Simulation summary

With r2SCAN, we obtain for V2Al2BaO8 in P-3 a largest local magnetic moment (spin contribution) of 0.982 μB.
With r²SCAN+rVV10, we obtain for the MnSe2O5(001) surface in C2/c (10.2 Å thick film) a largest local magnetic moment (spin contribution) of 4.399 μB.
Calculations on SnEuF7 in P21 with SOGGA yield a largest local magnetic moment (spin contribution) of 5.915 μB.
With MS1, we obtain for Mn3CaSiGe3O12 in R-3 (in the CaCu3SiGe3O12 lattice) a largest local magnetic moment (spin contribution) of 4.564 μB.
With HSE06, we obtain for CrMo2NbN2 in P4mm (under biaxial strain of +3% in the (001) plane) (remark: doubtful) a largest local magnetic moment (spin contribution) of 2.974 μB.
With r²SCANh, we obtain for IrLa6O12 in R-3 (uniaxial strain ∥ [0001]: +2.4%) a largest local magnetic moment (spin contribution) of 1.461 μB, a strain energy of 4.232 meV/atom and a stress along the uniaxial loading direction (positive for tension) of 3.433 GPa.
With rMS-RPBEl, we obtain for GdBiS3 in Cm a largest local magnetic moment (spin contribution) of 6.813 μB.
With rSCAN, we obtain for VMgO3 in Cmcm (-3% (010) biaxial strain, out-of-plane dimension fixed) a largest local magnetic moment (spin contribution) of 1.010 μB and a median energy of optical excitations of 7.490 eV.
With PBEsol, we obtain for Pt3CoO6 in Cmmm (P = 2 GPa) (remark: not the ground state) a largest local magnetic moment (spin contribution) of 2.534 μB.
As measured, unstrained ReK2Cl6 (Fm-3m) has an ordered moment of 2.6 μB (for Re, 4.2 K). With r2SCAN, we obtain for antifluorite ReK2Cl6 (uniaxial strain ∥ [001]: +3%) (remark: not the ground state) a largest local magnetic moment (spin contribution) of 2.489 μB, a strain energy of 1.166 meV/atom and a stress along the uniaxial loading direction (positive for tension) of 0.565 GPa.
With rev-vdW-DF2, we obtain for MnS6F2 in C2/m (magnetic ordering: ferromagnetic) a largest local magnetic moment (spin contribution) of 4.459 μB.
In the lab, NiO (Fm-3m) shows an ordered moment of 1.81 μB (for Ni, neutron diffraction). With LDA, we obtain for NiO in Fm-3m (spins alternating (111) planes) a largest local magnetic moment (spin contribution) of 1.087 μB.
Calculations on NiCs2O2 in I4/mmm with r²SCAN+rVV10 yield a largest local magnetic moment (spin contribution) of 1.310 μB.
Calculations on the CoCu2Br4(101) surface in I-42m (14.8 Å thick film) with r²SCAN+rVV10 yield a largest local magnetic moment (spin contribution) of 2.467 μB.
With TM, we obtain for ZrCrSb in Pnma (+0.8% uniaxial strain along [010]) a largest local magnetic moment (spin contribution) of 3.019 μB.
Measurements on Rh2CuO4 (tetragonally distorted spinel, I41/amd) find an ordered moment of 0.56 μB (powder, for Cu, 4 K, neutron scattering). Calculations on cubic Rh2CuO4 with HSE06 yield a largest local magnetic moment (spin contribution) of 0.419 μB.
Calculations on Y2Co2O5 in P42/m with HSE06 yield a largest local magnetic moment (spin contribution) of 1.010 μB.
Calculations on Hf2NbCr3N6 in P3m1 with HSEsol yield a largest local magnetic moment (spin contribution) of 2.697 μB.
With mBEEF, we obtain for ReSnS2Se2 in C2/m (remark: doubtful: differences from other cells or methods may come from unequal k-meshes, smearings or other settings) a largest local magnetic moment (spin contribution) of 2.096 μB.
Calculations on NdNaSe2 in R-3m with HSE06 yield a largest local magnetic moment (spin contribution) of 2.995 μB.
With HSE06, we obtain for OsCdF6 in R-3 (remark: doubtful: differences from other cells or methods may come from unequal k-meshes, smearings or other settings) a largest local magnetic moment (spin contribution) of 1.700 μB.
With PBEsol+SOC, we obtain for Fe2LaBaO5 in P4/mmm a largest local magnetic moment (spin contribution) of 3.073 μB and a maximum magnitude of the site-projected orbital moment of 0.039 μB.
In experiments on unstrained Fe2O3 (α, R-3c), the ordered moment is 4.9 μB (for Fe, 4.2 K). With r2SCAN, we obtain for alpha-Fe2O3 in R-3c (under +1.12% shear between [11-20] and [0001]) a largest local magnetic moment (spin contribution) of 4.183 μB, a strain energy of 0.366 meV/atom and a σ_shear of 0.918 GPa.
Calculations on GdSbSO2 in Cm with PBEsol yield a largest local magnetic moment (spin contribution) of 6.772 μB.
Calculations on CrSbF6 in R-3 with r²SCAN+rVV10 yield a largest local magnetic moment (spin contribution) of 2.568 μB.
With TM, we obtain for ReCaF6 in R-3m a largest local magnetic moment (spin contribution) of 2.474 μB.
With r2SCAN, we obtain for K2LuCeF8 in P4/mmm a largest local magnetic moment (spin contribution) of 0.950 μB.
Calculations on BaCrF6 in Fm-3m with r2SCAN yield a largest local magnetic moment (spin contribution) of 1.779 μB.
With HSE06, we obtain for AgCoBa2N2 in Pmmm a largest local magnetic moment (spin contribution) of 1.771 μB.
With HSE06, we obtain for alpha-VSr2O4 (under biaxial strain of -1.5% in the (001) plane) a largest local magnetic moment (spin contribution) of 1.034 μB.
With PBEsol, we obtain for a (0001)-cut slab of NiBa2F6 (roughly 9 angstroms thick, using the ordered phase's crystallographic axes, outermost barium atoms replaced by calcium) a largest local magnetic moment (spin contribution) of 1.657 μB.
Calculations on NiZnO2 in Pmmm with r2SCAN yield a largest local magnetic moment (spin contribution) of 1.602 μB.